DFT results

TiLi$_{2}$SiO$_{5}$ in P$\bar{1}$ / r2SCAN meta-GGA / shear modulus G 84 GPa / elastic modulus 203 GPa
Al$_{2}$CGe in P6$_{3}$/mmc / DFT-LDA / formation energy -0.02 eV/atom
TaLiO$_{2}$ in R3m, temperature: 300 / r2SCAN meta-GGA / four-phonon contribution to the total scattering rate of heat-carrying phonons at room temperature (BTE, r2SCAN) 14 % / Λ$_{50}$ at room temperature (phonon BTE, r2SCAN) 47.4 nm
NaTi2O4 in P1 / r2SCAN+U / density 3.45 g cm⁻³ / decomposition energy (negative if stable) 47 meV per atom
orthorhombic MgLiN / r2SCAN meta-GGA / computed minimum vertical gap between the valence and conduction bands 2.96 eV; vs expt.: MgLiN (alloy, Fm-3m): band gap 3.3 eV
SnPtS in R3 / HSE06 hybrid DFT / computed energy gap 1.24 eV
SmRu₂Si₂ in I4/mmm, no. 139 / PBEsol+DMFT at 600 K with a fixed double counting (remark: 4f levels left out) / magnetic-ion character at the poorer band edge in DMFT, set to 0 if gapless or if a wide band determines the gap 0.0 %
Sn$_{2}$GaTlSe$_{6}$ in P1 / r2SCAN+rVV10 (remark: without LO-TO splitting) / highest phonon wavenumber at q = 0 (without LO–TO splitting) 256 cm^-1
Rb$_{4}$Te in R$\bar{3}$m / rev-vdW-DF2 / density 2.30 g cm⁻³ / decomposition energy (negative if stable) 77 meV per atom / N(E$_{F}$) 0.43 per eV per atom
α-MgH$_{2}$ in P4$_{2}$/mnm / PBEsol on HSE06 bands + SOC / mean mobility of electrons over crystal directions at room temperature 170.1 cm2/V·s / electron mobility in the ab plane at room temperature 162.6 cm2/V·s / 300 K electron mobility along the crystallographic c-axis 185.2 cm2/V·s
AlTi$_{7}$H$_{2}$ in P4/mmm / r2SCAN meta-GGA / density 4.37 g cm⁻³ / decomposition energy (negative if stable) 37 meV per atom / E$_{coh}$ 4.35 eV/atom / N(E$_{F}$) 0.77 per eV per atom
GaCsS$_{2}$-mC16 / HSE06 hybrid DFT / computed minimum vertical gap between the valence and conduction bands 4.44 eV
moncheite (PtTe$_{2}$) / r2SCAN+D4 / mean atomic volume 25.1 Å³/atom; vs expt.: volume 24.43 Å³/atom (diffraction)
NiCa$_{2}$Ge$_{2}$ in C2/c, no spin / r2SCAN meta-GGA / density 4.51 g cm⁻³ / E$_{coh}$ 3.86 eV/atom / N(E$_{F}$) 0.60 per eV per atom
hexagonal ZnTe(11$\bar{2}$0) in P6$_{3}$mc, 12.8 Å film / HSE06@PBE / computed direct gap E$_{g}$,dir 2.707 eV; vs expt.: ZnTe (P63mc): optical gap 3.13 eV (nanostructure, 1.5 nm, (11-20) face, UV-Vis absorption)
B4SeS3 in P3m1 / r2SCAN meta-GGA / formation energy -0.39 eV/atom
TiThO$_{4}$ in I4$_{1}$/a / r2SCAN meta-GGA / mean atomic volume 13.1 Å³/atom
AgNi in I4$_{1}$/amd / EAM (force field) / lowest zone-centre optic mode frequency (negative when imaginary) 126.4 cm^-1
Mg$_{3}$S$_{2}$F$_{2}$ in R$\bar{3}$m / DFT (PBE) / magnetic moment 0.00 μB per atom
fcc Pt, +4.5% uniaxial strain along [110], other dimensions held / DFT (PBEsol) / resistivity ρ at 300 K 10.4 μΩ-cm; vs expt.: unstrained Pt (face-centered cubic, Fm-3m): resistivity 10.6 μΩ cm
WOCl$_{4}$ in I4 / HSE06 hybrid DFT / computed energy gap 2.93 eV
Li$_{4}$O$_{5}$S in F$\bar{4}$3m / r2SCAN+rVV10 / formation energy -1.97 eV/atom
Sn$_{2}$PbBaO$_{6}$ in Imm2, temperature: 300, carriers: electrons, doping: 19 / AMSET in r2SCAN with spin-orbit coupling / μ$_{e}$ (AMSET, 300 K) 61 cm2/V·s / AMSET-predicted Seebeck coefficient α at room temperature for 10¹⁹ cm⁻³ electron doping -117 uV/K
Mn$_{2}$NiYO$_{6}$ in Immm / r2SCAN+U / density 5.75 g cm⁻³ / N(E$_{F}$) 0.13 per eV per atom